Computed values

crystal	symmetry	case	method	remark	result	experiment
sodium fluoride	Pm-3m, no. 221	-	HSE	-	calculated Eg 8.33 eV	NaF (Fm-3m): band gap 11.5 eV (approximate)
Li4GeO4	Cmcm	-	r²SCAN	-	Ge-site Vzz 3.12 ×10²¹ V/m²; EFG asymmetry (Ge) 0.78; magnitude of e²qQ/h at the Ge site 14.8 MHz; highest pure quadrupole resonance frequency of germanium 2.34 MHz	-
ZnGaON	Pca21	O vacancy, in equilibrium with the phases into which the crystal would decompose	r2SCAN with HSE06 band edges	further charges may be stable	formation energy in the +2 charge state with the Fermi level at the valence band maximum -1.21 eV; formation energy in the +1 charge state with the Fermi level at the valence band maximum 0.14 eV; formation energy in the 0 charge state with the Fermi level at the valence band maximum 1.21 eV	-
Mg9SrBa2	R-3m, no. 166	-	r²SCAN	-	density of states at the Fermi energy 0.74 per eV per atom	-
InTl2CsF6	R-3m, no. 166	-	r2SCAN+SOC	-	spin-splitting energy ΔE (VB) 0.00 meV; valence-band spin-splitting coefficient α 0.00 eV Å; conduction-electron spin splitting 0.00 meV; CB spin-splitting coefficient α 0.00 eV Å	-
Cr3GaNa3O8	R-3m, no. 166	-	HSE	-	largest absolute integrated magnetization in any Cr atomic sphere 2.44 μ_B	-
C9H18Cl4N3O2P3	P-1, no. 2	-	r2SCAN+rVV10	-	mh* (3° from a) 10 m₀; hole effective mass at 12° from the normal to the ac plane 33 m₀	-
lithium tellurite	C2/c, no. 15	-	r2SCAN+rVV10	-	atomic volume 13.1 Å³ per atom	Li2TeO3 (C2/m): volume 27.53 Å³/atom (diffraction)
a-Ge13Sb5Se82	-	-	r2SCAN+rVV10	a learned potential made the glass	mass density 4.36 g/cm^3	-
NbHfSc	P4/nmm, no. 129	-	r²SCAN	-	Hf-site Vzz 0.95 ×10²¹ V/m²; EFG asymmetry (Hf) 0.00; magnitude of e²qQ/h at the Hf site 77.4 MHz; highest pure quadrupole resonance frequency of hafnium 16.6 MHz; Nb-site Vzz 4.80 ×10²¹ V/m²	-
CdAg2GeSe3Te	Cm, no. 8	(010)-plane biaxial strain: -0.8%	HSEsol	-	calculated direct band gap 0.695 eV; strain energy Es 0.885 meV/atom; mean in-plane stress (negative in compression) -0.662 GPa	-
Ag2MgSiS4	I-4	Ni on Mg's site, in the growth that favours it most	r2SCAN with HSE06 band edges	further charges may be stable	formation energy for EF in the middle of the band gap 0.23 eV	-
BiHP4O12	P-1	(010) surface, ending in H (out of HO) over O, O, P, O (out of HO) and PO	r²SCAN	-	γ_surf 0.30 J/m^2	-
iron trigallide	P4_2/mnm, no. 136	(100) surface plane, outermost layer half a plane of Ga, subsurface FeGa2, from the bulk band edges	HSE	-	surface IP 4.71 eV	-
Pd3Sr2GeSb4	P-4m2, no. 115	-	r²SCAN	-	magnitude of e²qQ/h at the Ge site 49.0 MHz; highest pure quadrupole resonance frequency of germanium 8.16 MHz	-
KNdW2O8	C2/m	-	r2SCAN shifted to the HSE06 gap	4f levels left out	direct absorption onset at α = 1 μm⁻¹ 5.31 eV; calculated absorption onset relative to the band gap 0.13 eV; direct absorption onset at α = 10 μm⁻¹ 5.47 eV; optical absorption coefficient for vertical transitions at a wavelength of 589 nm 0.00 per μm; ideal solar cell efficiency for a 0.5 μm thick absorber with direct absorption only 0.0 %	-
GeNbP3O12	R3c, no. 161	-	r²SCAN	-	energy above the ground-state hull 1 meV/atom; cohesion energy 5.61 eV/atom; ρ 3.33 g/cm^3	-
Cs2HfCl4Br2	C2/m	-	PET-MAD-S 1.6 (machine-learned potential)	-	atomic volume 32.6 Å³ per atom	-
CsGd2CuS4	Cmcm	-	r2SCAN+rVV10	-	G-modulus 34 GPa; Young modulus 85 GPa	-
CaCo6P4	P-6m2	-	r²SCAN	-	atomic volume 11.6 Å³ per atom	-
RuLa2LiO6	P2_1/c, no. 14	-	r²SCAN	-	average volume of lithium atoms by Bader partitioning 2.9 Å3; average volume of lanthanum atoms by Bader partitioning 17.6 Å3; average volume of ruthenium atoms by Bader partitioning 9.5 Å3; average volume of oxygen atoms by Bader partitioning 12.5 Å3	-
ReCrSc2CSi2	P1, no. 1	-	HSE	-	atomic volume 14.6 Å³ per atom	-
Ni2LaSi2	I4/mmm, no. 139	-	r²SCAN	doubtful; without LO-TO splitting	top zone-centre optical mode 334 cm⁻¹	-
SrBi2S4	Cmcm	-	r2SCAN+rVV10 shifted to the HSE06 gap	-	calculated absorption onset relative to the band gap 0.23 eV; direct absorption onset at α = 10 μm⁻¹ 2.52 eV; optical absorption coefficient for vertical transitions at a wavelength of 589 nm 3.5 per μm; ideal solar cell efficiency for a 0.5 μm thick absorber with direct absorption only 24.3 %	-
In0.25Al0.75As0.125P0.875–AlxGa1−xP (x = 0.8125) heterointerface, pseudomorphic on GaP(001)	-	-	HSE06+SOC	-	CBM of Al0.8125Ga0.1875P relative to In0.25Al0.75As0.125P0.875 0.021 eV; VBM of In0.25Al0.75As0.125P0.875 relative to Al0.8125Ga0.1875P 0.277 eV; calculated band gap Eg of In0.25Al0.75As0.125P0.875 1.910 eV; calculated band gap Eg of Al0.8125Ga0.1875P 2.208 eV	-
Ba2LaBiO6	C2/m	-	HSE12	-	calculated Eg 4.20 eV	band gap 1.6 eV (optical absorption)
Ta2V3Si	P63/mmc	interstitial He	r²SCAN	-	binding energy of a single interstitial He atom -3.45 eV; relaxation volume of one He interstitial 5.6 Å3; difference in total cell magnetic moment (with minus without one interstitial He atom) 0.00 μ_B	-
In3CrTi4	P4/mmm, no. 123	-	r²SCAN	-	magnetisation μ0M 0.033 T; electron spin polarisation at εF 20 %	-
Al4Ti2Sc	I4/mmm, no. 139	-	r²SCAN	-	closest Al–Al contact distance 2.66 angstrom; closest Ti–Ti contact distance 2.71 angstrom; minimum Sc–Al interatomic distance 2.88 angstrom	-
hexagonal BaTiO3	P63/mmc	Ti vacancy, site 4f at 1/3 2/3 0.65, in the growth that favours it most	r2SCAN with HSE06 band edges	The perfect crystal gains by a distortion that a defect or a carrier set off in another calculation, so it is probably unstable at 0 K, and these numbers are for the undistorted form	formation energy for EF in the middle of the band gap 1.32 eV	-
IrNi4Co5	P1, no. 1	-	r²SCAN	-	atomic volume 11.1 Å³ per atom	-
ZnCaSrAs2	Cmc2_1, no. 36	-	r2SCAN+rVV10	-	Sr-projected mean phonon frequency 109 cm⁻¹; Ca-projected mean phonon frequency 193 cm⁻¹; Zn-projected mean phonon frequency 132 cm⁻¹; As-projected mean phonon frequency 148 cm⁻¹	-